Crystal	Symmetry	Method	Result	observed
CaNb2O6	C2/m	PBEsol	mean high-frequency relative permittivity 4.292; mean coefficient of linear thermal expansion at T = 300 K 4.952 10⁻⁶/K; mode-averaged Grüneisen parameter at T = 300 K 0.623; heat capacity at 300 K under constant pressure 171.27 J/(mol K); entropy (298.15 K) 177.84 J/(mol K); zero-frequency electronic refractive index (directional average) 2.072	CaNb2O6 (Pbcn): heat capacity 171.8 J/(mol K) (298.15 K), standard entropy 167.3 J/(mol K) (298.15 K, relaxation calorimetry); CaNb2O6 (fersmite, Pbcn): refractive index 2.19 (at 589 nm, greatest principal value, natural mineral, about 6 wt% rare-earth oxides and 2 wt% TiO2)
B4AsP3	No. 8	PBEsol	mean high-frequency relative permittivity 9.433; mean coefficient of linear thermal expansion at T = 300 K 2.897 10⁻⁶/K; mode-averaged Grüneisen parameter at T = 300 K 0.667; heat capacity at 300 K under constant pressure 122.96 J/(mol K); entropy (298.15 K) 92.48 J/(mol K); zero-frequency electronic refractive index (directional average) 3.071	-
Ca3HgF8	Pm-3m	PBEsol	mean high-frequency relative permittivity 2.606; mean coefficient of linear thermal expansion at T = 300 K 19.33 10⁻⁶/K; mode-averaged Grüneisen parameter at T = 300 K 1.916; heat capacity at 300 K under constant pressure 276.4 J/(mol K); entropy (298.15 K) 311.0 J/(mol K); zero-frequency electronic refractive index (directional average) 1.614	-
Cd2BaC3N6	No. 12	PBEsol	mean high-frequency relative permittivity 4.251; mean coefficient of linear thermal expansion at T = 300 K 8.526 10⁻⁶/K; mode-averaged Grüneisen parameter at T = 300 K 0.924; heat capacity at 300 K under constant pressure 213.4 J/(mol K); entropy (298.15 K) 275.9 J/(mol K); zero-frequency electronic refractive index (directional average) 2.062	-
ordered KMg0.5Zn0.5F3	No. 225	PBEsol	mean high-frequency relative permittivity 2.230; mean coefficient of linear thermal expansion at T = 300 K 17.51 10⁻⁶/K; mode-averaged Grüneisen parameter at T = 300 K 1.430; heat capacity at 300 K under constant pressure 112.90 J/(mol K); entropy (298.15 K) 136.40 J/(mol K); zero-frequency electronic refractive index (directional average) 1.493	-
SiC3O8	No. 5	PBEsol	mean high-frequency relative permittivity 3.095; mean coefficient of linear thermal expansion at T = 300 K 7.229 10⁻⁶/K; mode-averaged Grüneisen parameter at T = 300 K 0.793; heat capacity at 300 K under constant pressure 152.5 J/(mol K); entropy (298.15 K) 115.79 J/(mol K); zero-frequency electronic refractive index (directional average) 1.759	-
Ca2CrMoO8 (calcium chromium molybdenum oxide)	No. 119	PBEsol	mean high-frequency relative permittivity 3.547; mean coefficient of linear thermal expansion at T = 300 K 8.185 10⁻⁶/K; basal-plane linear expansion coefficient α_⊥ at 300 K 3.315 10⁻⁶/K; linear expansion coefficient α_∥c at 300 K 17.92 10⁻⁶/K; mode-averaged Grüneisen parameter at T = 300 K 0.861; heat capacity at 300 K under constant pressure 226.2 J/(mol K)	-
Mg2Ge2PN3	No. 5	PBEsol	mean high-frequency relative permittivity 6.723; mean coefficient of linear thermal expansion at T = 300 K 4.696 10⁻⁶/K; mode-averaged Grüneisen parameter at T = 300 K 0.705; heat capacity at 300 K under constant pressure 152.24 J/(mol K); entropy (298.15 K) 145.68 J/(mol K); zero-frequency electronic refractive index (directional average) 2.593	-
Cd2MgC3N6	No. 12	PBEsol	mean high-frequency relative permittivity 4.231; mean coefficient of linear thermal expansion at T = 300 K 10.53 10⁻⁶/K; mode-averaged Grüneisen parameter at T = 300 K 1.238; heat capacity at 300 K under constant pressure 207.8 J/(mol K); entropy (298.15 K) 227.4 J/(mol K); zero-frequency electronic refractive index (directional average) 2.057	-